| compound | space group | case | functional | result | observed |
|---|---|---|---|---|---|
| monoclinic HfMo2O8 | C2/c, No. 15 | - | DFT (r2SCAN) | lattice thermal conductivity along the most conductive direction at room temperature (BTE, r2SCAN) 3.01 W/mK | - |
| LiInTeS | I2_12_12_1, No. 24 | - | r²SCAN+rVV10 | lattice thermal conductivity along the most conductive direction at room temperature (BTE, r2SCAN) 5.18 W/mK | - |
| NaBeP | P-6m2, No. 187 | temperature: 300 | r²SCAN+rVV10 | lattice thermal conductivity along the most conductive direction at room temperature (BTE, r2SCAN) 18.81 W/mK; isotope-pure κph at room temperature, averaged over directions (BTE, r2SCAN) 14.61 W/mK; Γ_4ph/Γ_total of heat-carrying phonons at room temperature (r2SCAN, BTE) 27.0 %; MFP below which phonons contribute 50% of κ_lat at room temperature (r²SCAN, BTE) 18.9 nm; r2SCAN phonon thermal conductivity in the a direction at room temperature from Boltzmann transport theory 18.81 W/mK; κL along b at room temperature (r2SCAN, phonon BTE) 18.81 W/mK | - |
| stannite CuZn2GaSe4 | I-42m, No. 121 | - | DFT (r2SCAN) | lattice thermal conductivity along the most conductive direction at room temperature (BTE, r2SCAN) 9.94 W/mK; isotope-pure κph at room temperature, averaged over directions (BTE, r2SCAN) 9.59 W/mK; Γ_4ph/Γ_total of heat-carrying phonons at room temperature (r2SCAN, BTE) 13.2 %; MFP below which phonons contribute 50% of κ_lat at room temperature (r²SCAN, BTE) 149.7 nm; r2SCAN phonon thermal conductivity in the a direction at room temperature from Boltzmann transport theory 9.17 W/mK; κL along b at room temperature (r2SCAN, phonon BTE) 9.17 W/mK | - |
| stannite-type Cu2HgSiTe4 | - | temperature: 300 | DFT (r2SCAN) | lattice thermal conductivity along the most conductive direction at room temperature (BTE, r2SCAN) 2.69 W/mK; isotope-pure κph at room temperature, averaged over directions (BTE, r2SCAN) 2.51 W/mK; Γ_4ph/Γ_total of heat-carrying phonons at room temperature (r2SCAN, BTE) 20.9 %; MFP below which phonons contribute 50% of κ_lat at room temperature (r²SCAN, BTE) 92.1 nm; r2SCAN phonon thermal conductivity in the a direction at room temperature from Boltzmann transport theory 2.69 W/mK; κL along b at room temperature (r2SCAN, phonon BTE) 2.69 W/mK | - |
| TaIrSi | F-43m, No. 216 | temperature: 300 | DFT (r2SCAN) | lattice thermal conductivity along the most conductive direction at room temperature (BTE, r2SCAN) 49.43 W/mK; isotope-pure κph at room temperature, averaged over directions (BTE, r2SCAN) 49.81 W/mK; Γ_4ph/Γ_total of heat-carrying phonons at room temperature (r2SCAN, BTE) 3.2 %; MFP below which phonons contribute 50% of κ_lat at room temperature (r²SCAN, BTE) 186.3 nm; r2SCAN phonon thermal conductivity in the a direction at room temperature from Boltzmann transport theory 49.43 W/mK; κL along b at room temperature (r2SCAN, phonon BTE) 49.43 W/mK | - |
| stannite-type Cu2CdGeTe4 | - | temperature: 300 | DFT (r2SCAN) | lattice thermal conductivity along the most conductive direction at room temperature (BTE, r2SCAN) 5.67 W/mK; isotope-pure κph at room temperature, averaged over directions (BTE, r2SCAN) 5.39 W/mK; Γ_4ph/Γ_total of heat-carrying phonons at room temperature (r2SCAN, BTE) 16.8 %; MFP below which phonons contribute 50% of κ_lat at room temperature (r²SCAN, BTE) 112.1 nm; r2SCAN phonon thermal conductivity in the a direction at room temperature from Boltzmann transport theory 5.67 W/mK; κL along b at room temperature (r2SCAN, phonon BTE) 5.67 W/mK | - |
| Cu2BeSnTe4 | I-4, No. 82 | - | r²SCAN+rVV10 | lattice thermal conductivity along the most conductive direction at room temperature (BTE, r2SCAN) 9.84 W/mK | - |
| CaSc9ZrO15(BO3) | P6_3/m, No. 176 | - | DFT (r2SCAN) | lattice thermal conductivity along the most conductive direction at room temperature (BTE, r2SCAN) 3.55 W/mK | - |
| ordered Mg0.25Zn0.75Te | P-43m, No. 215 | - | DFT (r2SCAN) | lattice thermal conductivity along the most conductive direction at room temperature (BTE, r2SCAN) 11.94 W/mK | - |
| Y2Sc2Te3Se2S2 | P-1, No. 2 | temperature: 300 | DFT (r2SCAN) | lattice thermal conductivity along the most conductive direction at room temperature (BTE, r2SCAN) 2.58 W/mK; isotope-pure κph at room temperature, averaged over directions (BTE, r2SCAN) 2.00 W/mK; Γ_4ph/Γ_total of heat-carrying phonons at room temperature (r2SCAN, BTE) 11.0 %; MFP below which phonons contribute 50% of κ_lat at room temperature (r²SCAN, BTE) 11.1 nm; r2SCAN phonon thermal conductivity in the a direction at room temperature from Boltzmann transport theory 2.45 W/mK; κL along b at room temperature (r2SCAN, phonon BTE) 2.35 W/mK | - |
| Tb2SnS5 | Pbam, No. 55 | - | DFT (r2SCAN) | lattice thermal conductivity along the most conductive direction at room temperature (BTE, r2SCAN) 4.75 W/mK | - |
| chalcopyrite MgSnAs2 | - | - | DFT (r2SCAN) | lattice thermal conductivity along the most conductive direction at room temperature (BTE, r2SCAN) 14.44 W/mK | - |
| 1T-SnSe2 | P-3m1 | temperature: 300 | r²SCAN+rVV10 | lattice thermal conductivity along the most conductive direction at room temperature (BTE, r2SCAN) 9.69 W/mK; isotope-pure κph at room temperature, averaged over directions (BTE, r2SCAN) 7.11 W/mK; Γ_4ph/Γ_total of heat-carrying phonons at room temperature (r2SCAN, BTE) 4.8 %; MFP below which phonons contribute 50% of κ_lat at room temperature (r²SCAN, BTE) 31.7 nm; r2SCAN phonon thermal conductivity in the a direction at room temperature from Boltzmann transport theory 9.69 W/mK; κL along b at room temperature (r2SCAN, phonon BTE) 9.69 W/mK | thermal conductivity = 6.9 W/(m K) (single crystal, in the basal plane, 300 K, laser flash) |
| Lu2ZnS4 | Pnma | - | DFT (r2SCAN) | lattice thermal conductivity along the most conductive direction at room temperature (BTE, r2SCAN) 5.22 W/mK | - |
| Pd3P4S2 | Pbca, No. 61 | temperature: 300 | r²SCAN+rVV10 | lattice thermal conductivity along the most conductive direction at room temperature (BTE, r2SCAN) 30.36 W/mK; isotope-pure κph at room temperature, averaged over directions (BTE, r2SCAN) 22.17 W/mK; Γ_4ph/Γ_total of heat-carrying phonons at room temperature (r2SCAN, BTE) 5.8 %; MFP below which phonons contribute 50% of κ_lat at room temperature (r²SCAN, BTE) 130.2 nm; r2SCAN phonon thermal conductivity in the a direction at room temperature from Boltzmann transport theory 3.94 W/mK; κL along b at room temperature (r2SCAN, phonon BTE) 28.97 W/mK | - |
| PbTa2O6 | C2/c | - | DFT (r2SCAN) | lattice thermal conductivity along the most conductive direction at room temperature (BTE, r2SCAN) 5.12 W/mK | - |
| GaGeO3 | P-31m, No. 162 | - | DFT (r2SCAN) | lattice thermal conductivity along the most conductive direction at room temperature (BTE, r2SCAN) 30.01 W/mK | - |
| Dy3O4F | R-3m | temperature: 300 | DFT (r2SCAN) | lattice thermal conductivity along the most conductive direction at room temperature (BTE, r2SCAN) 4.02 W/mK; isotope-pure κph at room temperature, averaged over directions (BTE, r2SCAN) 3.61 W/mK; Γ_4ph/Γ_total of heat-carrying phonons at room temperature (r2SCAN, BTE) 15.9 %; MFP below which phonons contribute 50% of κ_lat at room temperature (r²SCAN, BTE) 10.8 nm; r2SCAN phonon thermal conductivity in the a direction at room temperature from Boltzmann transport theory 4.02 W/mK; κL along b at room temperature (r2SCAN, phonon BTE) 4.02 W/mK | - |
| CsSmCdSe3 | Cmcm | - | DFT (r2SCAN) | lattice thermal conductivity along the most conductive direction at room temperature (BTE, r2SCAN) 1.56 W/mK; lattice thermal conductivity enhancement on isotopic purification at room temperature (r2SCAN) 1.5 % | - |
| ordered Mg0.75Cd0.25Se | Pmn2_1, No. 31 | temperature: 300 | r²SCAN+rVV10 | lattice thermal conductivity along the most conductive direction at room temperature (BTE, r2SCAN) 6.61 W/mK; isotope-pure κph at room temperature, averaged over directions (BTE, r2SCAN) 6.28 W/mK; Γ_4ph/Γ_total of heat-carrying phonons at room temperature (r2SCAN, BTE) 15.8 %; MFP below which phonons contribute 50% of κ_lat at room temperature (r²SCAN, BTE) 100.5 nm; r2SCAN phonon thermal conductivity in the a direction at room temperature from Boltzmann transport theory 6.12 W/mK; κL along b at room temperature (r2SCAN, phonon BTE) 5.39 W/mK | - |
| Si8BC8P | P3m1, No. 156 | - | r²SCAN+rVV10 | lattice thermal conductivity along the most conductive direction at room temperature (BTE, r2SCAN) 377.58 W/mK | - |
| LuBiPo3 | R3m, No. 160 | temperature: 300 | r²SCAN+rVV10 | lattice thermal conductivity along the most conductive direction at room temperature (BTE, r2SCAN) 1.93 W/mK; isotope-pure κph at room temperature, averaged over directions (BTE, r2SCAN) 1.57 W/mK; Γ_4ph/Γ_total of heat-carrying phonons at room temperature (r2SCAN, BTE) 8.2 %; MFP below which phonons contribute 50% of κ_lat at room temperature (r²SCAN, BTE) 26.7 nm; r2SCAN phonon thermal conductivity in the a direction at room temperature from Boltzmann transport theory 1.93 W/mK; κL along b at room temperature (r2SCAN, phonon BTE) 1.93 W/mK | - |
| BeAl2S4 | I-42m, No. 121 | - | DFT (r2SCAN) | lattice thermal conductivity along the most conductive direction at room temperature (BTE, r2SCAN) 28.43 W/mK | - |